Calculated properties

formula & space group & system & theory & remark & result & observed \\
\hline
K$_2$B$_2$S$_3$O$_{13}$ & P1, No. 1 & - & r2SCAN meta-GGA & - & E$_{form}$ -1.88 eV per atom & - \\
TlPd$_2$Te$_3$ & P$\bar{3}$m1, No. 164 & - & r2SCAN meta-GGA & - & current spin polarisation (positive for majority spin) 0.0 % & - \\
NiAs-type NiBi & P63/mmc & - & GGA-PBEsol & - & computed electronic band gap 0.00 eV & band gap 0 eV (B8_1, a metal, no gap) \\
Li2Mn4Au3 & C2 & - & r2SCAN meta-GGA & - & atomic volume 15.5 A^3/atom & - \\
TlPrTe2 & R-3m & - & r²SCAN+rVV10 & - & B$_0$ 34 GPa & - \\
ZrNiGa & P6$_3$/mmc, No. 194 & - & r2SCAN meta-GGA & - & site magnetic moment (max.) 0.10 μ_B; magnetisation μ$_{0M}$ 0.06 T; unsigned degree of spin polarisation at E$_F$ 34 %; min(E$_{non}$-FM) − E$_{FM}$ 1 meV per magnetic atom & - \\
K$_2$AgFeF$_6$ & Fm$\bar{3}$m, No. 225 & - & r²SCAN+U, at 0 K, by one route & - & P$_s$ 0.0 μC/cm2 & - \\
NbRh3 & Pm-3m & on the lattice of HfRh3 & PW91 & - & near-Fermi-level density of states (DOS, window half-width ≈ 0.2 eV) 0.657 states/eV per atom; mean carrier speed at the Fermi energy 4.769 10⁵ m/s & - \\
Li2Y2S3 & R-3m & wavelength: 633, thickness: 10 & GGA-PBEsol & - & smallest eigenvalue of the plasma frequency tensor 0.60 eV; width of the transparency window above the lowest plasmon 0.64 eV; power reflection coefficient at 633 nm 35 %; Q$_{LSP}$ (−ε′/ε″) at 633 nm 0.00; L* 76; color coordinate a* -28 & - \\
KRhP & P4/nmm & - & vdW-DF3-opt2 & - & sliding barrier ΔE$_{slide}$ 1.46 meV/Å²; interlayer sliding barrier (at the harder gap if there are two) 1.46 meV/Å² & - \\
LiBPO$_4$F & Cc, No. 9 & - & HSE06 hybrid DFT & - & computed electronic band gap 8.37 eV & - \\
Y$_2$SnTe$_5$Se$_2$ & Cmcm, No. 63 & - & r²SCAN+rVV10, from the optical spectrum & - & ω$_p$,intra 5.83 eV & - \\
La$_2$GeI$_2$ & Pnma, No. 62 & - & r²SCAN+rVV10 & - & volumetric mass density 5.97 g/cc; ΔE vs. competing phases 119 meV/atom; cohesion energy 4.46 eV per atom; electronic density of states at the Fermi level N(E$_F$) 0.04 per eV per atom & - \\
ThIrP & I4$_1$md, No. 109 & - & r2SCAN meta-GGA & - & volumetric mass density 12.57 g/cc; cohesion energy 6.89 eV per atom; electronic density of states at the Fermi level N(E$_F$) 0.53 per eV per atom & - \\
Sr2CaSnSe4 & Cm & - & r2SCAN meta-GGA & - & E$_{form}$ -1.86 eV per atom & - \\
2H-SnS$_2$ & - & ε$_{biax}$ = +1% in the (0001) plane & r²SCAN+D3(BJ) & - & hole effective mass m$_h$* harmonically averaged over directions 0.583 m_e; strain energy E$_s$ 2.294 meV/atom; half-trace of the in-plane stress tensor (compression negative) 1.586 GPa & - \\
SrGaGe & P-6m2 & - & r2SCAN meta-GGA & - & volumetric mass density 5.14 g/cc; ΔE vs. competing phases 21 meV/atom; cohesion energy 3.45 eV per atom; electronic density of states at the Fermi level N(E$_F$) 0.34 per eV per atom & - \\
Mg7Zn & C2/m & - & r2SCAN meta-GGA & - & volumetric mass density 2.29 g/cc; cohesion energy 1.66 eV per atom; electronic density of states at the Fermi level N(E$_F$) 0.348 per eV per atom & - \\
TaRuSb & F-43m & - & GGA-PBEsol & - & B$_0$ 195 GPa & - \\
Ga$_2$PSb & P3m1, No. 156 & - & GGA-PBE & - & atomic volume 25.5 A^3/atom & - \\
NaVCl$_3$ & Cmcm, No. 63 & - & r²SCAN+U+rVV10 & - & atomic volume 24.1 A^3/atom & - \\
Cu & Fm-3m & +1.6% biaxial strain in the (001) plane & RPBE & - & atomic volume 12.5 A^3/atom & unstrained Cu (Fm-3m): volume 11.81 Å³/atom (diffraction) \\
cubic Ba2IrNbO6 & Fm-3m, no. 225 & - & r²SCAN+rVV10 & - & volumetric mass density 8.23 g/cc; ΔE vs. competing phases 3 meV/atom; cohesion energy 6.28 eV per atom & - \\
CaF2 & Fm-3m & at 20 GPa & GGA-PBEsol & - & electron effective mass m* 0.56 m_e & - \\
La$_2$Au$_2$Bi & P4/mbm, No. 127 & - & GGA-PBE & - & volumetric mass density 10.46 g/cc; ΔE vs. competing phases 45 meV/atom; cohesion energy 4.29 eV per atom; electronic density of states at the Fermi level N(E$_F$) 0.51 per eV per atom & - \\
NiBe$_2$B & Fm$\bar{3}$m, No. 225 & - & GGA-PBE & - & E$_{form}$ 0.05 eV per atom & - \\
Cs2AgBiBr6 & P4/mmm & - & HSEsol & - & atomic volume 35.5 A^3/atom & - \\
Ba$_2$MnZn$_2$P$_2$O$_2$ & I4/mmm, No. 139 & - & r2SCAN meta-GGA & the magnetic order is undecided & site magnetic moment (max.) 3.93 μ_B; magnetisation μ$_{0M}$ 0.00 T; unsigned degree of spin polarisation at E$_F$ 0.0 %; min(E$_{non}$-FM) − E$_{FM}$ -2 meV per magnetic atom & - \\
TaNiB & Cmcm & - & GGA-PBE & - & volumetric mass density 12.38 g/cc; ΔE vs. competing phases 9 meV/atom; cohesion energy 7.01 eV per atom; electronic density of states at the Fermi level N(E$_F$) 0.37 per eV per atom & - \\
LiSr$_2$AlSi$_2$ & Pnma, No. 62 & - & r2SCAN meta-GGA & - & computed electronic band gap 0.00 eV & - \\
cubic CsPbCl3 & Pm-3m & - & GGA-PBE & - & atomic volume 37.8 A^3/atom & volume 35.22 Å³/atom (diffraction) \\
LiTlHgSe$_2$ & P4$_2$/mmc, No. 131 & - & r²SCAN+rVV10 & - & E$_{form}$ -0.64 eV per atom & - \\